r2SCAN predicts that WNi4Pt5 (P4/mmm) has a net spin moment of 0.0 μB per atom. r2SCAN+U+rVV10 predicts that Rb2MnI2Br4 (I4/mmm) has a net spin moment of 0.3 μB per atom. r2SCAN predicts that EuGaSi (P-6m2) has a net spin moment of 0.0 μB per atom. PBEsol gives MnP-type IrSi (Pnma) a net spin moment of 0.0 μB per atom. r2SCAN gives Be2HfF8 (I41/acd) a net spin moment of 0.0 μB per atom. r2SCAN predicts that HfTiMoCo (F-43m) has a net spin moment of 0.0 μB per atom. Measurements on LiFePO4 (Pnma) find a saturation moment per atom of 0.6286 μB (orthorhombic olivine, single crystal, in a saturating field, 5 K, pulsed-field magnetization). optB88-vdW gives LiFePO4 (Pnma) (remark: in its own antiferromagnetic order) a net spin moment of 0.0 μB per atom. r2SCAN gives MnAu6 (P4/mmm) a net spin moment of 0.0 μB per atom. r2SCAN+rVV10 gives C16H14Cl2CuN4S2 (P21/c) a net spin moment of 0.0 μB per atom. r2SCAN predicts that MoO2F2 (Cmcm) has a net spin moment of 0.0 μB per atom. ωB97X gives K2MoOCl5 (I4mm) a net spin moment of 0.1 μB per atom. LDA gives Sc5Co4Sb (P4/mmm) (ferromagnetic order) a net spin moment of 0.0 μB per atom.